When Ca2CrSbO6 (space group P-31c) is calculated with r²SCAN+U, the maximum atomic magnetic moment μ_max is 2.51 Bohr magnetons, the net magnetization is 0.00 T and the energy gain of the FM state over the most stable alternative spin configuration is -1 meV per magnetic atom. In the lab, Ca2CrSbO6 (P21/c) shows an ordered moment of 2.564 μB (for Cr, 2 K, neutron powder diffraction) and a saturation moment per atom of 0.236 μB (powder, 5 K, magnetometry). We ran LDA on ε-iron monosilicide (8 GPa) (remark: doubtful: the gap is so narrow that the bands may be crossed or inverted) and found that its computed minimum direct band gap is 0.143 eV. In experiments on FeSi (P213) at ambient pressure, the smallest direct gap is 0.08 eV (single crystal, 4.2 K, infrared reflectivity and THz spectroscopy). We ran PET-OMAD-S (machine-learned potential) on CdTe (cadmium telluride) (under biaxial strain of +3% in the (001) plane, other dimensions fixed) and found that its total energy per atom referenced to zero strain is 15.57 meV/atom and its direction-averaged in-plane stress σip (positive for tension) is 2.250 GPa. When Rb2MgCrF6 (space group P4/mmm) (transition: Néel) is calculated with r²SCAN+U fit to orders, Monte Carlo, the Néel temperature from energy mapping is 9 K. When Li2BeSiS4 (space group I-42m) is calculated with LDA, the TD-DFT optical penetration depth δp at λ = 30.4 nm is 377.7 nm, the TD-DFT optical penetration depth δp at λ = 58.4 nm is 20.0 nm, the 30.4 nm reflectivity calculated with time-dependent DFT is 0.20 %, the 58.4 nm reflectivity calculated with time-dependent DFT is 9.5 % and the α⁻¹(30.4 nm)/α⁻¹(58.4 nm) is 18.8. When Ta2MoN3 (space group P-6m2) is calculated with PET-MAD-S 1.6 (machine-learned potential), the polycrystalline shear modulus in the Voigt-Reuss-Hill approximation is 166.8 GPa, the isotropic Young's modulus in the Voigt–Reuss–Hill (VRH) scheme is 414.7 GPa, the elastic modulus C11 is 518.4 GPa, the elastic modulus C12 is 166.7 GPa, the elastic modulus C13 is 110.9 GPa and the elastic modulus C33 is 610.7 GPa. When HgZnSe2 (space group P6_3mc) is calculated with PBEsol, the bulk modulus K is 56 GPa. When MgNiSe2 (space group P-3m1) is calculated with r2SCAN, the net magnetization is 0.00 μB/atom. When natisite-type lithium titanium silicate is calculated with HSE06, the enthalpy of formation is -2.84 eV/atom. When TlBeF5 (space group I-4) is calculated with r²SCAN+rVV10, the electron effective mass m* is 0.70 m_0. We ran r2SCAN on ScThN3 (space group P4/mbm) and found that its density is 7.99 g cm⁻³, its decomposition energy ΔEd (compound minus competing phases) is 257 meV/atom, its cohesion energy is 6.34 eV/atom and its electronic DOS g(EF) is 0.10 per eV per atom. We ran r2SCAN on TlBO2 (thallium metaborate) (space group R3) and found that its net magnetization is 0.00 μB/atom. When Li8SnSi (space group I4_1/a) is calculated with the RPA on formation and cohesion (on r²SCAN's orbitals) (remark: from white Sn), the compound formation energy from RPA total energies is -0.30 eV/atom. When TaWN (space group P3m1) is calculated with PBEsol, the wavenumber of the lowest-lying optical phonon at the Brillouin zone centre (negative if imaginary) is 84.01 cm^-1, the ab-plane electron-phonon resistivity at 300 K is 40.87 uOhm cm, the ρph(300 K) along c is 27.99 uOhm cm, the electron-phonon mass enhancement parameter λ is 1.653 and the electronic mean free path at T = 300 K is 1.982 nm. When LiF (lithium fluoride) (1.5 GPa) is calculated with PBE+D3(BJ), the computed minimum direct band gap is 9.530 eV. As measured, LiF (NaCl structure, Fm-3m) at ambient pressure has a band gap of 13.6 eV. We ran PET-OMAD-S (machine-learned potential) on Cs2RbI3 (space group P-3m1) and found that its bulk modulus K is 13 GPa.